Calculations on TiPb₄O₆ in Cc, monoclinic with r2SCAN yield a high-frequency dielectric constant of 5.09, a lattice contribution to the static dielectric constant of 17.5, a refractive index n of 2.26, a birefringence δ of 0.107, a R (below E_g) of 0.149 and an electronic polarisability of 28.8 Å³ per formula unit.
Calculations on K3Y(BO3)2 in Pnnm with r2SCAN yield a high-frequency dielectric constant of 2.70, a lattice contribution to the static dielectric constant of 6.24, a refractive index n of 1.64, a birefringence δ of 0.077, a R (below E_g) of 0.059 and an electronic polarisability of 15.2 Å³ per formula unit.
With r2SCAN and r2SCAN+rVV10, we obtain for AuRbCl₄ in C2/c, monoclinic a high-frequency dielectric constant of 3.38, a lattice contribution to the static dielectric constant of 1.73, a refractive index n of 1.84, a birefringence δ of 0.138, a R (below E_g) of 0.087 and an electronic polarisability of 17.8 Å³ per formula unit. Experiment gives it a refractive index of 1.758 (at 589 nm, middle principal value).
Calculations on hexagonal BaTiO3 in P63/mmc with HSE06 yield a high-frequency dielectric constant of 4.96, a frequency of the softest optical mode at the Brillouin-zone center of -136 1/cm and a highest zone-centre vibrational frequency including the LO shift of 795 1/cm. Experimentally, BaTiO3 (tetragonal perovskite, P4mm) has an electronic permittivity of 5.3 (single crystal, ellipsometry).
Calculations on NASICON LiTi₂P₃O₁₂ with r2SCAN yield a high-frequency dielectric constant of 3.58, a lattice contribution to the static dielectric constant of 11.5, a refractive index n of 1.89, a birefringence δ of 0.033, a R (below E_g) of 0.095 and an electronic polarisability of 24.2 Å³ per formula unit.
With HSE06, we obtain for WInMnO₆ in P4₂nm, tetragonal a high-frequency dielectric constant of 5.27, a refractive index n of 2.30, a birefringence δ of 0.207, a R (below E_g) of 0.155 and an electronic polarisability of 14.6 Å³ per formula unit.
Calculations on double perovskite MoCoBa₂O₆ with r2SCAN+U and HSE06 yield a high-frequency dielectric constant of 4.94, a lattice contribution to the static dielectric constant of 19.3, a refractive index n of 2.22, a birefringence δ of 0.000, a R (below E_g) of 0.144 and an electronic polarisability of 18.0 Å³ per formula unit.
With HSE06, we obtain for CdZnSe2 in I-42d a high-frequency dielectric constant of 6.09, a refractive index n of 2.47, a birefringence δ of 0.023, a R (below E_g) of 0.179 and an electronic polarisability of 15.1 Å³ per formula unit.
Calculations on P₂Te₄O₁₃ in P2₁/c, monoclinic with HSE06 yield a high-frequency dielectric constant of 3.91, a refractive index n of 1.98, a birefringence δ of 0.040, a R (below E_g) of 0.108 and an electronic polarisability of 30.5 Å³ per formula unit.
With r2SCAN, we obtain for Ga₅CuS₈ in P4̄2m, tetragonal a high-frequency dielectric constant of 6.15, a lattice contribution to the static dielectric constant of 3.26, a refractive index n of 2.48, a birefringence δ of 0.064, a R (below E_g) of 0.181 and an electronic polarisability of 43.5 Å³ per formula unit.
With r2SCAN, we obtain for Bi₂LaO₄I in P4/mmm, tetragonal a high-frequency dielectric constant of 6.08, a lattice contribution to the static dielectric constant of 28.1, a refractive index n of 2.47, a birefringence δ of 0.251, a R (below E_g) of 0.179 and an electronic polarisability of 23.6 Å³ per formula unit.
Calculations on BaCl2·H2O in Pnma with HSE06 yield a high-frequency dielectric constant of 2.73, a refractive index n of 1.65, a birefringence δ of 0.006, a R (below E_g) of 0.061 and an electronic polarisability of 9.90 Å³ per formula unit.
Calculations on Ag(O2)F in Cmcm with r2SCAN+rVV10 and HSE06 yield a high-frequency dielectric constant of 3.34, a lattice contribution to the static dielectric constant of 3.89, a refractive index n of 1.83, a birefringence δ of 0.168, a R (below E_g) of 0.086 and an electronic polarisability of 5.43 Å³ per formula unit.
Calculations on MgAu2O4 in I41/a with HSE06 yield a high-frequency dielectric constant of 6.12, a refractive index n of 2.47, a birefringence δ of 0.308, a R (below E_g) of 0.180 and an electronic polarisability of 12.5 Å³ per formula unit.
With r2SCAN and r2SCAN+rVV10, we obtain for PbRbPS₄ in P2₁2₁2₁, orthorhombic a high-frequency dielectric constant of 4.90, a lattice contribution to the static dielectric constant of 11.9, a refractive index n of 2.21, a birefringence δ of 0.337, a R (below E_g) of 0.143 and an electronic polarisability of 25.0 Å³ per formula unit.
With r2SCAN+U and HSE06, we obtain for VNiNa₂F₇ in Imma, orthorhombic (remark: has imaginary modes) a high-frequency dielectric constant of 2.13, a refractive index n of 1.46, a birefringence δ of 0.020, a R (below E_g) of 0.035, an electronic polarisability of 8.98 Å³ per formula unit and a highest LO frequency of the IR-active modes of 636 1/cm.